First-principles data

r2SCAN, quasi-harmonic to first order, at constant pressure, with the electrons' part, if any predicts that cubic Cs2NaIrF6 [Fm-3m, cubic] has a heat capacity at constant pressure at 300 K by r2SCAN of 231 J/(mol K).

r2SCAN, quasi-harmonic to first order, at constant pressure, with the electrons' part, if any gives orthorhombic Mo4Co3Si5 [Amm2, orthorhombic] a heat capacity at constant pressure at 300 K by r2SCAN of 268 J/(mol K).

r2SCAN+rVV10, quasi-harmonic to first order, at constant pressure, with the electrons' part, if any predicts that BeZnGe2As4 [I-42m] has a heat capacity at constant pressure at 300 K by r2SCAN of 179.2 J/(mol K).

r2SCAN, quasi-harmonic to first order, at constant pressure, with the electrons' part, if any gives orthorhombic Zr3AlN [Cmcm, orthorhombic] a heat capacity at constant pressure at 300 K by r2SCAN of 111.5 J/(mol K).

r2SCAN, quasi-harmonic to first order, at constant pressure, with the electrons' part, if any gives cubic Y4MnGa12 [Im-3m, cubic] a heat capacity at constant pressure at 300 K by r2SCAN of 420 J/(mol K).

r2SCAN, quasi-harmonic to first order, at constant pressure, with the electrons' part, if any gives zircon-type LuVO4 a heat capacity at constant pressure at 300 K by r2SCAN of 111.6 J/(mol K).

r2SCAN, quasi-harmonic to first order, at constant pressure, with the electrons' part, if any predicts that A15 Mo3Os has a heat capacity at constant pressure at 300 K by r2SCAN of 98.4 J/(mol K).

r2SCAN, quasi-harmonic to first order, at constant pressure, with the electrons' part, if any gives tetragonal ZrSiO4 [I41/amd, tetragonal] a heat capacity at constant pressure at 300 K by r2SCAN of 100.2 J/(mol K). When it is measured, the heat capacity is 98.7 J/(mol K) (298.15 K, evaluated compilation).

r2SCAN, quasi-harmonic to first order, at constant pressure, with the electrons' part, if any gives orthorhombic MnNi2Ge3 [Pnma, orthorhombic] a heat capacity at constant pressure at 300 K by r2SCAN of 144.0 J/(mol K).

r2SCAN+rVV10, quasi-harmonic to first order, at constant pressure, with the electrons' part, if any predicts that cubic In16BiAs15 [I-43m, cubic] has a heat capacity at constant pressure at 300 K by r2SCAN of 765 J/(mol K).

r2SCAN, quasi-harmonic to first order, at constant pressure, with the electrons' part, if any gives tetragonal LiPN2 [I-42d, tetragonal] a heat capacity at constant pressure at 300 K by r2SCAN of 58.0 J/(mol K).

r2SCAN+rVV10, quasi-harmonic to first order, at constant pressure, with the electrons' part, if any predicts that V3Ga2N [P4132] has a heat capacity at constant pressure at 300 K by r2SCAN of 131.4 J/(mol K).

r2SCAN, quasi-harmonic to first order, at constant pressure, with the electrons' part, if any gives V2CrGa [F-43m] a heat capacity at constant pressure at 300 K by r2SCAN of 94.8 J/(mol K).

r2SCAN, quasi-harmonic to first order, at constant pressure, with the electrons' part, if any predicts that V2P [Pnma] has a heat capacity at constant pressure at 300 K by r2SCAN of 66.6 J/(mol K).

r2SCAN, quasi-harmonic to first order, at constant pressure, with the electrons' part, if any predicts that monoclinic La2Al2Si3 [C2/m, monoclinic] has a heat capacity at constant pressure at 300 K by r2SCAN of 163.1 J/(mol K).

r2SCAN, quasi-harmonic to first order, at constant pressure, with the electrons' part, if any predicts that LuAlO3 perovskite has a heat capacity at constant pressure at 300 K by r2SCAN of 91.5 J/(mol K).

r2SCAN, quasi-harmonic to first order, at constant pressure, with the electrons' part, if any gives Ca2Fe2N3 [C2/m] a heat capacity at constant pressure at 300 K by r2SCAN of 143.5 J/(mol K).

r2SCAN, quasi-harmonic to first order, at constant pressure, with the electrons' part, if any predicts that WFe2 [P63/mmc] has a heat capacity at constant pressure at 300 K by r2SCAN of 70.2 J/(mol K).

r2SCAN, quasi-harmonic to first order, at constant pressure, with the electrons' part, if any predicts that MoRhP [Pnma] has a heat capacity at constant pressure at 300 K by r2SCAN of 67.8 J/(mol K).

r2SCAN, quasi-harmonic to first order, at constant pressure, with the electrons' part, if any gives MgO [Fm-3m] a heat capacity at constant pressure at 300 K by r2SCAN of 37.6 J/(mol K). When it is measured, the heat capacity is 37.8 J/(mol K) (periclase, 300 K).

r2SCAN, quasi-harmonic to first order, at constant pressure, with the electrons' part, if any predicts that orthorhombic Ta2Ge [Pnma, orthorhombic] has a heat capacity at constant pressure at 300 K by r2SCAN of 72.0 J/(mol K).

r2SCAN, quasi-harmonic to first order, at constant pressure, with the electrons' part, if any predicts that tetragonal Nb2Ni [P42/mnm, tetragonal] has a heat capacity at constant pressure at 300 K by r2SCAN of 73.8 J/(mol K).

r2SCAN, quasi-harmonic to first order, at constant pressure, with the electrons' part, if any gives hexagonal MnCu3 [P63/mmc, hexagonal] a heat capacity at constant pressure at 300 K by r2SCAN of 98.0 J/(mol K).